First-principles data

Measurements on Ca2Sb2O7 (Fd-3m) find a volume of 12.27 Å³/atom (diffraction). Within HSE, calcium pyroantimonate (P3₁21) is found to have a volume of 13 Å³/atom.

Within r²SCAN, TaRu₄Al₃ (P4/mmm) is found to have a volume of 14 Å³/atom.

Fe₅Rh₆Zn (Immm) was studied in r²SCAN, where its volume equals 13 Å³/atom.

Ba₂ZnBiP (P2₁/m) was studied in r²SCAN+rVV10, where its volume equals 35 Å³/atom.

Within r²SCAN, LaAu4Ag (F-43m) is found to have a volume of 20 Å³/atom.

K₂AgPuCl₈ (P-1) was studied in r²SCAN+U, where its volume equals 32 Å³/atom.

Within r²SCAN, Ga₃BP₄ (R3m) is found to have a volume of 18 Å³/atom.

RaCoF₄ (P2₁) was studied in r²SCAN+U, where its volume equals 15 Å³/atom.

Experiment gives K2GeAs2 (Ibam) a volume of 30.58 Å³/atom (diffraction). K2GeAs2 (Ibam) was studied in PET-MAD-S 1.6 (machine-learned potential), where its volume equals 31 Å³/atom.

CsRbSiTeS₂ (C2/m) was studied in r²SCAN+rVV10, where its volume equals 34 Å³/atom.

Within r²SCAN, TaNiGa (Cmcm) (non-spin-polarized) is found to have a volume of 14 Å³/atom.

Within r²SCAN+D3(BJ), ordered Mg₀.₇₅Hg₀.₂₅Te (P-43m) (ε_[001] = +3%, uniaxial) is found to have a volume of 34 Å³/atom.

Within HSE, CdGa₂Se₂ (R-3m) is found to have a volume of 29 Å³/atom.

Within r²SCAN, NbNiSi (Cmcm) is found to have a volume of 13 Å³/atom.

Within rev-vdW-DF2, TiPtS₃Te (P3m1) is found to have a volume of 21 Å³/atom.

Y₃AgZn₂ (P-3m1) was studied in HSE, where its volume equals 24 Å³/atom.

Mn(SO₄)F (C2/c) was studied in r²SCAN+U, where its volume equals 12 Å³/atom.

Zr2Hf2S7Se (Cm) was studied in GGA-PBEsol, where its volume equals 23 Å³/atom.

RbGeP (Cm) was studied in r²SCAN+rVV10, where its volume equals 38 Å³/atom.

Measurements on TaMn2 (P63/mmc) find a volume of 13.26 Å³/atom (diffraction). Within MS-B86bl, TaMn₂ (I4/mmm) is found to have a volume of 13 Å³/atom.

Within r²SCAN+rVV10, Rb₂MgGeCl₆ (Fm-3m) is found to have a volume of 26 Å³/atom.

In the lab, UO2(OH)2 (Pbca) shows a volume of 12.59 Å³/atom (diffraction). Within r²SCAN+rVV10, β-uranyl hydroxide is found to have a volume of 12 Å³/atom.

Within LDA, WCo (Pmma) (+1.5% equibiaxial strain in (001)) is found to have a volume of 13 Å³/atom.

Within rVV10, TeSe2 (C2) (-3% uniaxial strain along [010]) (remark: doubtful: it relaxed to a cell whose proportions differ from the given one's by over 8%) is found to have a volume of 29 Å³/atom.

Within GGA-PBEsol, ruthenium monoboride (P6₃/mmc) is found to have a volume of 10 Å³/atom.

ordered Rb₀.₄Na₀.₆Br (C2/m) (ε_[001] = +0.5%, uniaxial) was studied in GGA-PBEsol, where its volume equals 32 Å³/atom.

Within r²SCAN, Mg₄FeRh₅ (P4/mmm) is found to have a volume of 14 Å³/atom.

Sr5Ru3H16 (R3m) was studied in r²SCAN, where its volume equals 12 Å³/atom.

Within AM05, LiScAuIn (F-43m) is found to have a volume of 18 Å³/atom.

Within r²SCAN, FeCo₄Ga (P3m1) is found to have a volume of 11 Å³/atom.

As measured, BiNbO4 (P-1) has a volume of 13.55 Å³/atom (diffraction). BiNbO4 (P3121) was studied in r²SCAN, where its volume equals 21 Å³/atom.

Within optB88-vdW, Tl₄GeSb₂Te (I-42m) is found to have a volume of 39 Å³/atom.